* orthorhombic IrSmGe2 (space group Immm, orthorhombic): r2SCAN (remark: 4f levels left out) hull distance 0.0 meV/atom, DOS at the Fermi level 0.31 per eV per atom, bare electronic specific heat coefficient γ 2.92 mJ/(mol K²), density ρ 10.42 g/cm^3, ΔEf with SOC -0.883 eV atom⁻¹
* SrIr2Al2 (space group I4/mmm): r2SCAN hull distance 82 meV/atom, atomization energy per atom 5.39 eV atom⁻¹, DOS at the Fermi level 0.43 per eV per atom, bare electronic specific heat coefficient γ 5.10 mJ/(mol K²), density ρ 9.18 g/cm^3, ΔEf with SOC -0.727 eV atom⁻¹
* orthorhombic AlRuTa2 (space group Immm, orthorhombic): PBEsol+DMFT Sommerfeld coefficient γ 6.912 mJ/(mol K²)
* tetragonal Al4Pt3Ca2Ge (space group P-4m2, tetragonal): r2SCAN hull distance 89 meV/atom, atomization energy per atom 4.87 eV atom⁻¹, DOS at the Fermi level 0.42 per eV per atom, bare electronic specific heat coefficient γ 9.9 mJ/(mol K²), density ρ 7.43 g/cm^3, ΔEf with SOC -0.907 eV atom⁻¹
* monoclinic ThB2O5 (space group C2/c, monoclinic): r2SCAN, harmonic upper bound over lower bound of the lowest forbidden phonon frequency range (DFT-r2SCAN, 1 if there is none) 1.19, r2SCAN-calculated energy of zero-point motion 100.4 meV/atom, S_vib(298 K, r2SCAN) 144.8 J/(mol K)
* tetragonal Ni2MgP2 (100) (space group I4/mmm, tetragonal), 5.7 Å film: PBEsol+DMFT Sommerfeld coefficient γ 4.320 mJ/(mol K²)
* monoclinic NbHf3Sc2N6 (space group C2/m, monoclinic): r2SCAN hull distance 36 meV/atom, atomization energy per atom 7.12 eV atom⁻¹, DOS at the Fermi level 0.24 per eV per atom, bare electronic specific heat coefficient γ 6.8 mJ/(mol K²), density ρ 9.79 g/cm^3, ΔEf with SOC -1.929 eV atom⁻¹
* NbCuGa2 (space group P4/mmm): r2SCAN hull distance 14 meV/atom, atomization energy per atom 4.32 eV atom⁻¹, DOS at the Fermi level 0.20 per eV per atom, bare electronic specific heat coefficient γ 1.92 mJ/(mol K²), density ρ 8.38 g/cm^3
* SrInN (space group Cmcm): PET-MAD, harmonic, on a structure that the potential relaxed and DFT didn't upper edge divided by lower edge of the lowest-frequency gap in the phonon spectrum computed with a machine-learning force field (1 without a gap) 1.35, vibrational zero-point energy calculated with a machine learning force field 39.9 meV/atom, MLIP vibrational entropy S_vib at 298 K 90.9 J/(mol K)
* tetragonal InCuV (space group P4/nmm, tetragonal): PBEsol+DMFT Sommerfeld coefficient γ 4.587 mJ/(mol K²)
* tetragonal Au4Ag5Ge (space group P4/mmm, tetragonal): r2SCAN hull distance 64 meV/atom, atomization energy per atom 3.19 eV atom⁻¹, DOS at the Fermi level 0.26 per eV per atom, bare electronic specific heat coefficient γ 6.2 mJ/(mol K²), density ρ 13.31 g/cm^3, ΔEf with SOC -0.001 eV atom⁻¹
* tetragonal FeZr3 (110) (space group P4/mmm, tetragonal), 4.5 Å film: PBEsol+DMFT Sommerfeld coefficient γ 16.588 mJ/(mol K²)
* Cu3Sn with indium occupying 5 out of 10 tin sites: r2SCAN volume change vs. the unreacted elements -9.07 %, formation energy (E_form) -0.00688 eV/atom, signed distance to the convex hull of competing phases (negative if stable) 0.022 eV/atom
* MoNi (space group Cmcm): r2SCAN hull distance 58 meV/atom, atomization energy per atom 5.12 eV atom⁻¹, DOS at the Fermi level 0.78 per eV per atom, bare electronic specific heat coefficient γ 3.70 mJ/(mol K²), density ρ 9.96 g/cm^3
* orthorhombic ordered Ba0.25Sr0.75O (space group Cmmm, orthorhombic): r2SCAN isochoric molar heat capacity at 50 K 11.4 J/(mol K), isochoric molar heat capacity at 100 K 27.2 J/(mol K), isochoric molar heat capacity at 200 K 41.0 J/(mol K), isochoric molar heat capacity at 298 K 45.4 J/(mol K), isochoric molar heat capacity at 600 K 48.6 J/(mol K), isochoric molar heat capacity at 1000 K 49.4 J/(mol K)
* tetragonal Ta2ZrScC4 (space group I4/mmm, tetragonal): r2SCAN hull distance 39 meV/atom, atomization energy per atom 7.85 eV atom⁻¹, DOS at the Fermi level 0.19 per eV per atom, bare electronic specific heat coefficient γ 3.52 mJ/(mol K²), density ρ 9.64 g/cm^3, ΔEf with SOC -0.832 eV atom⁻¹
* FePt5 (space group P4/mmm): r2SCAN hull distance 78 meV/atom, atomization energy per atom 5.66 eV atom⁻¹, DOS at the Fermi level 1.10 per eV per atom, bare electronic specific heat coefficient γ 15.48 mJ/(mol K²), density ρ 19.2 g/cm^3, ΔEf with SOC -0.137 eV atom⁻¹
* tetragonal IrMgGe (space group P4/nmm, tetragonal): r2SCAN hull distance 60 meV/atom, atomization energy per atom 4.71 eV atom⁻¹, DOS at the Fermi level 0.41 per eV per atom, bare electronic specific heat coefficient γ 2.94 mJ/(mol K²), density ρ 9.34 g/cm^3, ΔEf with SOC -0.452 eV atom⁻¹
* monoclinic BaK3Rb2Br6 (space group C2/m, monoclinic): r2SCAN+rVV10 hull distance 59 meV/atom, atomization energy per atom 3.21 eV atom⁻¹, DOS at the Fermi level 0.27 per eV per atom, bare electronic specific heat coefficient γ 7.8 mJ/(mol K²), density ρ 3.37 g/cm^3
* orthorhombic AlTi2B2 (space group Cmmm, orthorhombic): r2SCAN hull distance 24 meV/atom, atomization energy per atom 5.89 eV atom⁻¹, DOS at the Fermi level 0.33 per eV per atom, bare electronic specific heat coefficient γ 3.90 mJ/(mol K²), density ρ 4.23 g/cm^3
* Lu3SnC (space group Pm-3m): r2SCAN+rVV10, harmonic, at constant volume harmonic vibrational heat capacity at 298 K calculated with r2SCAN 113.0 J/(mol K)
* cubic BiGa4In (space group F-43m, cubic): r2SCAN hull distance 218 meV/atom, atomization energy per atom 2.48 eV atom⁻¹, DOS at the Fermi level 0.50 per eV per atom, bare electronic specific heat coefficient γ 7.08 mJ/(mol K²), density ρ 7.60 g/cm^3, ΔEf with SOC 0.185 eV atom⁻¹
* AlB2-type CrB2, +0.75% biaxial strain in the (11-20) plane: PBEsol+DMFT Sommerfeld coefficient γ 19.503 mJ/(mol K²) [experiment: CrB2 (P6/mmm): Sommerfeld coefficient = 12.99 mJ/(mol K²) (at a low temperature, from the heat capacity, on a single crystal)]
* CrB-type VB (space group Cmcm): PBEsol+DMFT Sommerfeld coefficient γ 1.810 mJ/(mol K²)
* monoclinic Ba6S5 (space group C2/m, monoclinic): r2SCAN+rVV10 hull distance 29 meV/atom, atomization energy per atom 4.81 eV atom⁻¹, DOS at the Fermi level 0.37 per eV per atom, bare electronic specific heat coefficient γ 9.7 mJ/(mol K²), density ρ 4.21 g/cm^3
* rhombohedral ScAgSeS (space group R3m, rhombohedral): r2SCAN phonon contribution to the entropy (T = 50 K) 26.8 J/(mol K), phonon contribution to the entropy (T = 100 K) 61.2 J/(mol K), phonon contribution to the entropy (T = 200 K) 114.4 J/(mol K), phonon contribution to the entropy (T = 298 K) 150.8 J/(mol K), phonon contribution to the entropy (T = 600 K) 218.0 J/(mol K), phonon contribution to the entropy (T = 1000 K) 268.4 J/(mol K)
* Mn2Fe3Al4 (space group P-3m1): PBEsol, harmonic (remark: relaxed again to a volume 9% smaller than its try's) PBEsol first phonon gap edge ratio (upper/lower, 1 if gapless) 1.03, PBEsol zero-point energy 46.6 meV/atom, vibrational contribution to the entropy at T = 298 K from DFT-PBEsol 216.9 J/(mol K)
* cubic Cu6TlO8Br (space group Fm-3m, cubic): r2SCAN hull distance 0.0 meV/atom, atomization energy per atom 3.86 eV atom⁻¹, DOS at the Fermi level 0.15 per eV per atom, bare electronic specific heat coefficient γ 5.8 mJ/(mol K²), density ρ 6.79 g/cm^3, ΔEf with SOC -0.765 eV atom⁻¹
* hexagonal ZnNb4C3 (space group P6_3/mmc, hexagonal): r2SCAN hull distance 42 meV/atom, atomization energy per atom 6.83 eV atom⁻¹, DOS at the Fermi level 0.16 per eV per atom, bare electronic specific heat coefficient γ 2.96 mJ/(mol K²), density ρ 7.63 g/cm^3
* triclinic V2Sr2O7 (space group P-1, triclinic): r2SCAN isochoric molar heat capacity at 50 K 43 J/(mol K), isochoric molar heat capacity at 100 K 101 J/(mol K), isochoric molar heat capacity at 200 K 170 J/(mol K), isochoric molar heat capacity at 298 K 207 J/(mol K), isochoric molar heat capacity at 600 K 251 J/(mol K), isochoric molar heat capacity at 1000 K 265 J/(mol K)
* Ag2S (space group Cmcm): r2SCAN+rVV10, harmonic, at constant volume harmonic vibrational heat capacity at 298 K calculated with r2SCAN 71.4 J/(mol K) [experiment: Ag2S (P21/c): heat capacity = 74.19 J/(mol K) (polycrystal, 300 K)]
* MgGeN2 (space group R-3m): r2SCAN average linear CTE at room temperature 8.323 ppm/°C, Grüneisen parameter at room temperature 1.668, heat capacity at constant pressure (300 K) 72.56 J/(mol K), entropy (298.15 K) 56.40 J/(mol K)